copper metaborate B2CuO4; DFT-r2SCAN; calculated minimum vertical gap between the valence and conduction bands 1.45 eV [measured: band gap 4.0 eV (tetragonal, single crystal, optical absorption)]
trigonal B2F8Mg in P-3m1, #164; DFT-HSE06; calculated minimum vertical gap between the valence and conduction bands 10.96 eV
hexagonal B4Na3O12Y3 in P63mc, #186; DFT-HSE06; calculated minimum vertical gap between the valence and conduction bands 4.66 eV; calculated E_g (with SOC) 4.66 eV
trigonal Ba3NiNb2O9 (barium nickel niobium oxide) in P-3m1, #164; DFT-HSE06; calculated minimum vertical gap between the valence and conduction bands 4.54 eV
tetragonal Rb-K-Ga compound RbKGa3 in I4/mmm, #139; DFT-HSE06; calculated minimum vertical gap between the valence and conduction bands 0.71 eV; calculated E_g (with SOC) 0.57 eV
tetragonal BrCaH in P4/nmm, #129; DFT-HSE06; calculated minimum vertical gap between the valence and conduction bands 5.19 eV; calculated E_g (with SOC) 5.14 eV
monoclinic TlUCl6 (thallium uranium chloride) in C2/m, #12; DFT-HSE06; calculated minimum vertical gap between the valence and conduction bands 3.47 eV
monoclinic Na3TbEr2Te6 (sodium terbium erbium telluride) in C2/m, #12; DFT-HSE06 (remark: 4f levels left out); calculated minimum vertical gap between the valence and conduction bands 2.48 eV; calculated E_g (with SOC) 1.48 eV; calculated lowest direct energy gap with spin–orbit effects 2.34 eV
monoclinic FeTh2S5 (iron thorium sulfide) in C2/c, #15; DFT-HSE06; calculated minimum vertical gap between the valence and conduction bands 2.59 eV; calculated E_g (with SOC) 2.53 eV
rhombohedral AsISr2 in R-3m, #166; DFT-HSE06; calculated minimum vertical gap between the valence and conduction bands 2.27 eV; calculated E_g (with SOC) 2.01 eV; calculated lowest direct energy gap with spin–orbit effects 2.24 eV
B20 OsSi; PBE0; calculated minimum vertical gap between the valence and conduction bands 1.88 eV [measured: band gap 0.34 eV (cubic)]
monoclinic CaEuAl3O7 (calcium europium aluminum oxide) in P21, #4; DFT-HSE06; calculated minimum vertical gap between the valence and conduction bands 3.24 eV
orthorhombic BBrCdCu2S3 in Pmn21, #31; DFT-HSE06; calculated minimum vertical gap between the valence and conduction bands 2.21 eV; ρ 4.58 g/cm3; energy above the lowest-energy combination of other phases 63 meV atom⁻¹
monoclinic NaSb (sodium antimonide) in P21/c, #14; PBE0; calculated minimum vertical gap between the valence and conduction bands 1.70 eV [measured: band gap 0.82 eV]
monoclinic Ag2Cr2S6Si in C2/m, #12; DFT-HSE06; calculated minimum vertical gap between the valence and conduction bands 2.58 eV
triclinic FeLi2Mg2MnO16P4 in P1, #1; DFT-HSE06; calculated minimum vertical gap between the valence and conduction bands 3.37 eV